r2SCAN+rVV10 predicts that ThTe2I2 (C2/m) (at 300 K) has a phonon thermal conductivity along the a axis of 0.85 W/m-K, a lattice thermal conductivity along the b axis of 1.2 W/m-K and a c-axis lattice thermal conductivity of 0.51 W/m-K. r2SCAN+U gives SnMnNi2O6 (R3, rhombohedral) (at 600 K) a κ_lat of 7.3 W/m-K, a lattice thermal conductivity without isotope scattering of 7.4 W/m-K, a phonon thermal conductivity for a grain size of 100 nm of 4.7 W/m-K, a lattice thermal diffusivity (D_lat) of 2.0 mm²/s, an isochoric heat capacity per unit volume of 3.75 MJ/(m³ K) and a specific-heat-weighted anharmonic phonon linewidth in percent of frequency of 2.5. DFT-r2SCAN gives Mg3HgO4 (Pmn21) (at 600 K) a κ_lat of 5.0 W/m-K, a lattice thermal conductivity without isotope scattering of 5.1 W/m-K, a phonon thermal conductivity for a grain size of 100 nm of 3.7 W/m-K, a lattice thermal diffusivity (D_lat) of 1.7 mm²/s, an isochoric heat capacity per unit volume of 2.95 MJ/(m³ K) and a specific-heat-weighted anharmonic phonon linewidth in percent of frequency of 2.8. DFT-r2SCAN predicts that HfRhBi (F-43m) (at 300 K) has a κ_lat of 12 W/m-K, a lattice thermal conductivity without isotope scattering of 12 W/m-K, a phonon thermal conductivity for a grain size of 100 nm of 7.0 W/m-K, a lattice thermal diffusivity (D_lat) of 6.5 mm²/s, an isochoric heat capacity per unit volume of 1.85 MJ/(m³ K) and a specific-heat-weighted anharmonic phonon linewidth in percent of frequency of 0.70. DFT-r2SCAN gives AlGaS3 (Cc, monoclinic) (at 600 K) a κ_lat of 3.7 W/m-K, a lattice thermal conductivity without isotope scattering of 3.7 W/m-K, a phonon thermal conductivity for a grain size of 100 nm of 2.4 W/m-K, a lattice thermal diffusivity (D_lat) of 2.0 mm²/s, an isochoric heat capacity per unit volume of 1.81 MJ/(m³ K) and a specific-heat-weighted anharmonic phonon linewidth in percent of frequency of 2.5. DFT-r2SCAN gives MgP2O6 (C2/c) (at 300 K) a κ_lat of 2.1 W/m-K, a lattice thermal conductivity without isotope scattering of 2.1 W/m-K, a phonon thermal conductivity for a grain size of 100 nm of 1.9 W/m-K, a lattice thermal diffusivity (D_lat) of 0.95 mm²/s, an isochoric heat capacity per unit volume of 2.19 MJ/(m³ K) and a specific-heat-weighted anharmonic phonon linewidth in percent of frequency of 2.5. Measurements on Sc2O3 (Ia-3) find a thermal conductivity of 17 W/(m K) (polycrystal, 300 K). DFT-r2SCAN predicts that Gd2S3-type scandium sesquioxide (at 300 K) has a κ_lat of 4.2 W/m-K, a lattice thermal conductivity without isotope scattering of 4.2 W/m-K, a phonon thermal conductivity for a grain size of 100 nm of 3.8 W/m-K, a lattice thermal diffusivity (D_lat) of 1.4 mm²/s, an isochoric heat capacity per unit volume of 3.06 MJ/(m³ K) and a specific-heat-weighted anharmonic phonon linewidth in percent of frequency of 3.5. DFT-r2SCAN gives TiYO3F (C2/m, monoclinic) (at 600 K) a κ_lat of 2.5 W/m-K, a lattice thermal conductivity without isotope scattering of 2.5 W/m-K, a phonon thermal conductivity for a grain size of 100 nm of 2.1 W/m-K, a lattice thermal diffusivity (D_lat) of 0.86 mm²/s, an isochoric heat capacity per unit volume of 2.84 MJ/(m³ K) and a specific-heat-weighted anharmonic phonon linewidth in percent of frequency of 7.1. r2SCAN+U predicts that BaSrMn2O6 (P63/mmc) (at 300 K) has a κ_lat of 4.7 W/m-K, a lattice thermal conductivity without isotope scattering of 4.7 W/m-K, a phonon thermal conductivity for a grain size of 100 nm of 3.8 W/m-K, a lattice thermal diffusivity (D_lat) of 1.8 mm²/s, an isochoric heat capacity per unit volume of 2.65 MJ/(m³ K) and a specific-heat-weighted anharmonic phonon linewidth in percent of frequency of 2.0. DFT-r2SCAN predicts that Ag2MgF8 (P21/c) (at 600 K) has a κ_lat of 1.2 W/m-K, a lattice thermal conductivity without isotope scattering of 1.2 W/m-K, a phonon thermal conductivity for a grain size of 100 nm of 1.2 W/m-K, a lattice thermal diffusivity (D_lat) of 0.42 mm²/s, an isochoric heat capacity per unit volume of 2.96 MJ/(m³ K) and a specific-heat-weighted anharmonic phonon linewidth in percent of frequency of 7.8. r2SCAN+rVV10 predicts that ordered W0.5Mo0.5TeSe (P3m1, trigonal) (at 300 K) has a phonon thermal conductivity along the a axis of 33 W/m-K, a lattice thermal conductivity along the b axis of 33 W/m-K and a c-axis lattice thermal conductivity of 1.6 W/m-K. r2SCAN+U predicts that VHfO4 (P2/c, monoclinic) (at 600 K) has a κ_lat of 4.3 W/m-K, a lattice thermal conductivity without isotope scattering of 4.3 W/m-K, a phonon thermal conductivity for a grain size of 100 nm of 3.4 W/m-K, a lattice thermal diffusivity (D_lat) of 1.2 mm²/s, an isochoric heat capacity per unit volume of 3.69 MJ/(m³ K) and a specific-heat-weighted anharmonic phonon linewidth in percent of frequency of 4.2. r2SCAN+rVV10 gives Sr3GeO (Pnma) (at 600 K) a phonon thermal conductivity along the a axis of 1.1 W/m-K, a lattice thermal conductivity along the b axis of 1.1 W/m-K and a c-axis lattice thermal conductivity of 1.1 W/m-K. DFT-r2SCAN gives LaBaON (Pca2_1, orthorhombic) (at 600 K) a κ_lat of 2.8 W/m-K, a lattice thermal conductivity without isotope scattering of 2.8 W/m-K, a phonon thermal conductivity for a grain size of 100 nm of 2.3 W/m-K, a lattice thermal diffusivity (D_lat) of 1.6 mm²/s, an isochoric heat capacity per unit volume of 1.72 MJ/(m³ K) and a specific-heat-weighted anharmonic phonon linewidth in percent of frequency of 7.3. r2SCAN+rVV10 gives BiAsO3 (P2_1/c, monoclinic) (at 300 K) a phonon thermal conductivity along the a axis of 2.8 W/m-K, a lattice thermal conductivity along the b axis of 1.5 W/m-K and a c-axis lattice thermal conductivity of 2.4 W/m-K. DFT-r2SCAN gives AgGeSiP3 (Cm, monoclinic) (at 300 K) a phonon thermal conductivity along the a axis of 8.7 W/m-K, a lattice thermal conductivity along the b axis of 14 W/m-K and a c-axis lattice thermal conductivity of 8.9 W/m-K.